{"formula": "TiNbAlC", "sg": "P6̄m2, no. 187", "xc": "r²SCAN", "ΔE_f [eV/atom]": -0.76}
{"formula": "C₅H₉N₂O₈Yb", "sg": "C222₁, no. 20", "xc": "r²SCAN+rVV10", "occupation n_4f per Yb atom": 13, "barycentre of the filled part of the Yb 4f band referenced to the valence band edge E_v [eV]": -1.15, "occupation n_2p per C atom": 2.0, "barycentre of the filled part of the C 2p band referenced to the valence band edge E_v [eV]": -5.84, "occupation n_2p per O atom": 4.7, "barycentre of the filled part of the O 2p band referenced to the valence band edge E_v [eV]": -2.95}
{"formula": "SmCoC₂", "sg": "Amm2, no. 38", "xc": "r²SCAN", "imaginary part of the interband dielectric function at 0.5 eV": 5.9, "imaginary part of the interband dielectric function at 0.75 eV": 14, "imaginary part of the interband dielectric function at 1 eV": 24, "imaginary part of the interband dielectric function at 1.25 eV": 20, "imaginary part of the interband dielectric function at 1.5 eV": 16, "imaginary part of the interband dielectric function at 2 eV": 10}
{"formula": "BaPt4Ga4", "sg": "P42/nmc", "xc": "r²SCAN", "spectral width of the hyperbolic regime [eV]": 0.00, "average interband ε₂ between 800 and 2500 nm": 50}
{"formula": "YBO₂Se", "sg": "Cmc2₁, no. 36", "case": "selenium on the boron site", "xc": "r²SCAN with HSE06 band edges", "free-to-bound emission linewidth at 300 K (hole capture in charge state -3) [eV]": 0.50}
{"formula": "Y₃Ge₄ (001) deposited on KErTe₂ (0001)", "xc": "r²SCAN+rVV10", "d_min (film–substrate) [Å]": 3.35, "interface dipole Δ [eV]": 2.50}
{"formula": "Sc4AsTe3", "sg": "Cmmm", "xc": "r²SCAN", "ρ_calc [g/cm³]": 5.44, "E_hull (compound itself excluded from the hull) [meV atom⁻¹]": 49, "E_coh [eV/atom]": 4.62, "Fermi-level density of states [per eV per atom]": 0.54}
{"formula": "SrRuSn₃", "sg": "I4mm, no. 107", "case": "99Ru Mössbauer effect", "xc": "r²SCAN", "Ru IS vs. Ru metal [mm/s]": -0.47, "quadrupole coupling eQV_zz at the Ru site [mm/s]": 0.24, "electric field gradient V_zz at Ru [×10²¹ V/m²]": 3.04, "η_Q(Ru)": 0.00}
{"formula": "PaH₂Cl₂", "sg": "R3̄m, no. 166", "xc": "r²SCAN+rVV10", "magnetisation μ_0M [T]": 0.14, "P(E_F) [%]": 100}
{"formula": "silver subfluoride (011̄1) deposited on beryllium selenide (110)", "xc": "r²SCAN+rVV10", "d_min (film–substrate) [Å]": 1.48, "interface dipole Δ [eV]": -0.146}
{"formula": "Cs₃U₃SnSe₈", "sg": "R3̄m, no. 166", "xc": "r²SCAN+rVV10", "atomic volume [A^3/atom]": 35.0}
{"formula": "MgRh4Zn7", "sg": "P-1", "xc": "r²SCAN", "atomic volume [A^3/atom]": 14.0}
{"formula": "Mg₃IrPt₂", "sg": "Cmmm, no. 65", "xc": "r²SCAN", "ΔE_f [eV/atom]": -0.72}
{"formula": "Ba₂In₅Sn₃", "sg": "Ibam, no. 72", "xc": "r²SCAN", "calculated energy gap [eV]": 0.00}
{"formula": "Ti₂NiAs₂", "sg": "P6₃/mmc, no. 194", "xc": "r²SCAN", "occupation n_3d per Ti atom": 3.0, "band center ε_3d − E_F of occupied Ti states [eV]": -2.47, "occupation n_3d per Ni atom": 8.9, "band center ε_3d − E_F of occupied Ni states [eV]": -2.62, "occupation n_4s per As atom": 1.6, "band center ε_4s − E_F of occupied As states [eV]": -12.39}
{"formula": "TiFeRuSi", "sg": "F4̄3m, no. 216", "xc": "r²SCAN", "position of the strongest Raman peak [cm-1]": 294, "Raman peak area percent (strongest line)": 70, "Raman scattering efficiency of the most intense mode [×10⁻⁹ per cm per sr]": 2000, "spectrally integrated Raman efficiency (all bands) [×10⁻⁹ per cm per sr]": 2800, "mean ε_∞": 26.05}
{"formula": "VAsO₂Br", "sg": "P2₁/m, no. 11", "xc": "r²SCAN+U", "electric field gradient V_zz at V [×10²¹ V/m²]": 1.22, "η_Q(V)": 0.73, "absolute value of eQV_zz/h at the vanadium nucleus [MHz]": 1.54, "maximum vanadium nuclear quadrupole resonance (NQR) frequency [MHz]": 0.310, "electric field gradient V_zz at As [×10²¹ V/m²]": -23.7, "η_Q(As)": 0.48}
{"formula": "K₂MnV₂O₇", "sg": "P4̄2₁m, no. 113", "xc": "r²SCAN+U", "u_rms of O along c at 298 K [Å]": 0.141, "rms thermal displacement of O atoms normal to the c axis at 298 K [Å]": 0.149}
{"formula": "V₃NiB₅", "sg": "Cmcm, no. 63", "xc": "r²SCAN", "ρ_calc [g/cm³]": 5.86, "E_hull (compound itself excluded from the hull) [meV atom⁻¹]": 64, "E_coh [eV/atom]": 6.21, "Fermi-level density of states [per eV per atom]": 0.45}
{"formula": "Mg3N2", "sg": "P-3m1", "case": "+3% biaxial strain in the (11-20) plane", "xc": "HSE", "calculated minimum direct band gap [eV]": 2.547, "hole eff. mass (directional harmonic avg.) [m₀]": 0.442, "energy relative to the unstrained structure [meV atom⁻¹]": 13.06, "mean in-plane stress σ_∥ (positive = tensile) [GPa]": 5.927, "observed": "unstrained Mg3N2 (Ia-3): band gap = 2.8 eV"}
{"formula": "MnAlCrO4", "sg": "Imma", "xc": "r²SCAN+U", "average second-order on-site IFC of Mn atoms [N/m]": 188, "average second-order on-site IFC of Al atoms [N/m]": 297, "average second-order on-site IFC of Cr atoms [N/m]": 388, "average second-order on-site IFC of O atoms [N/m]": 249}
{"formula": "2H-WSe₂", "sg": "P6₃/mmc, no. 194", "xc": "BLYP", "remark": "it relaxed far from the starting structure; the highest of several in any direction", "ω_LO(q → 0) [cm-1]": 281}
{"formula": "Ga₀.₁₀₄In₀.₈₉₆Se", "sg": "P6̄m2, no. 187", "case": "configurationally random alloy", "xc": "r²SCAN+rVV10", "atomic volume [A^3/atom]": 28.9}
{"formula": "Sc₈Cu₂In", "sg": "C2/m, no. 12", "xc": "r²SCAN", "magnetisation μ_0M [T]": 0.054, "P(E_F) [%]": 4}
{"formula": "Ca₆Si₂O", "sg": "P2₁/c, no. 14", "xc": "r²SCAN+SOC", "spin splitting of the valence band [meV]": 0.00, "valence-band spin-splitting coefficient α [eV Å]": 0.00, "magnitude of the conduction-band spin splitting [meV]": 0.00, "conduction-band spin-splitting constant α [eV Å]": 0.00}
{"formula": "AgHgRhCl6", "sg": "P-31c", "xc": "r²SCAN", "Rh–Cl nearest-neighbor distance [Å]": 2.35, "Hg–Cl nearest-neighbor distance [Å]": 2.68, "Ag–Cl nearest-neighbor distance [Å]": 2.76}
{"formula": "YAl3C3", "sg": "P63/mmc", "xc": "r²SCAN+SOC", "remark": "The undoped crystal's own electrons and holes change the coefficient by 10 μV/K or more up to 10¹⁸ per cm³ at 300 K, up to 10¹⁹ at 600 K and up to 10²⁰ at 900 K, and the second set's often at heavier doping and lower temperature too. Those values, of which some even have their sign reversed, hang on the gap, and on giving electrons and holes the same relaxation time. r2SCAN usually makes a gap too narrow. HSE06 gives these bands a gap of 0.60 eV", "σ/τ (undoped, 300 K) [×10¹⁸ per Ω m s]": 0.032, "σ/τ (undoped, 600 K) [×10¹⁸ per Ω m s]": 0.71, "σ/τ (undoped, 900 K) [×10¹⁸ per Ω m s]": 2.5}
{"formula": "Ru₈Ga", "sg": "I4/mmm, no. 139", "xc": "GGA-PBEsol", "atomic volume [A^3/atom]": 13.5}
{"formula": "ordered Sn₂Se₀.₅S₂.₅", "sg": "C2/m, no. 12", "xc": "r²SCAN+rVV10", "small-sphere absorption in water over the 400–700 nm range [μm²/μm³]": 13, "small-sphere absorption in water over the 700–1350 nm range [μm²/μm³]": 11}
{"formula": "Li₅Ni₇O₁₂", "sg": "C2, no. 5", "xc": "r²SCAN+U", "effective density of states in the valence band at 300 K [cm^-3]": 1e+20, "separation of the two highest valence bands in the VBM spin channel [eV]": 0.28, "energy separation between the spin-up and spin-down valence-band maxima [eV]": 0.13}
{"formula": "Gd₂Si₂O₇", "sg": "C2/m, no. 12", "xc": "r²SCAN and HSE06", "ν of the strongest IR band [cm-1]": 902, "integrated IR intensity (strongest peak) [km/mol]": 2212, "summed IR intensity ΣI_IR [km/mol]": 9472, "highest polar LO phonon frequency [cm-1]": 1129}
{"formula": "η-Ta₂N₃", "xc": "r²SCAN", "density of states at the Fermi energy including spin-orbit interaction [per eV per atom]": 0.26, "cohesion energy calculated with SO coupling [eV/atom]": 7.11}